Formula; Symmetry; Case; Theory; Remark; Result; lab value
Sn3Sr; R-3m, #166; -; r²SCAN; -; bulk modulus K 28 GPa; -
Co3Ru; I4/mmm, #139; -; r²SCAN; -; "elastic constant C11 256 GPa; elastic constant C12 171 GPa; elastic constant C13 197 GPa; elastic constant C33 274 GPa; elastic constant C44 142 GPa; elastic constant C66 140 GPa"; -
Ba12CaSr6; R-3, #148; -; r²SCAN; -; "Bader partial charge averaged over Ba sites 0.26 e; Bader partial charge averaged over Sr sites -0.32 e; Bader partial charge averaged over Ca sites -1.13 e"; -
orthorhombic perovskite CaHfS3; -; neutral vacancy on the Hf sublattice, Hf-rich conditions; r²SCAN; -; variation of the total magnetic moment 0.0 Bohr magnetons; -
Cr2LaSi2; I4/mmm, #139; -; BEEF-vdW; -; "density of states within about 0.2 eV of the Fermi energy 0.531 states/eV per atom; maximum site-projected spin moment 2.301 Bohr magnetons"; -
P3ScSr3; Pnma, #62; -; r²SCAN+rVV10; without LO-TO splitting; highest-frequency Γ mode without LO–TO splitting 352 cm-1; -
double perovskite NiO6Sr2W; I4/m, #87; -; HSE06; -; calculated electronic band gap 4.35 eV; band gap 3.17 eV (powder, diffuse reflectance)
Fe2Li2O5Se2Sr3; I4/mmm, #139; -; HSE06; -; maximum site-projected spin moment 4.203 Bohr magnetons; -